Computed values

MgO [Fm-3m]
functional: DFT (LDA)
P-wave velocity: 9.77 km/s
transverse elastic wave velocity: 6.06 km/s
Debye temperature TD: 955 K
lab value: longitudinal speed of sound = 9.708 km/s (rock salt, 298 K, Hill average from single-crystal constants, ultrasonic pulse), transverse speed of sound = 6.05 km/s (298 K), Debye temperature = 950 K (from elastic constants, approximate value)

hexagonal VSi2
functional: MS2
P-wave velocity: 9.22 km/s
transverse elastic wave velocity: 5.83 km/s
Debye temperature TD: 822 K
lab value: longitudinal speed of sound = 8.757 km/s (ultrasonic), transverse speed of sound = 5.54 km/s (by ultrasonic measurement), Debye temperature = 660 K (calorimetric, low-temperature specific heat)

amorphous Si68B32 oxide
functional: r2SCAN+rVV10
remark: a learned potential made the glass
compressional wave velocity: 5.25 km/s
transverse acoustic velocity: 3.13 km/s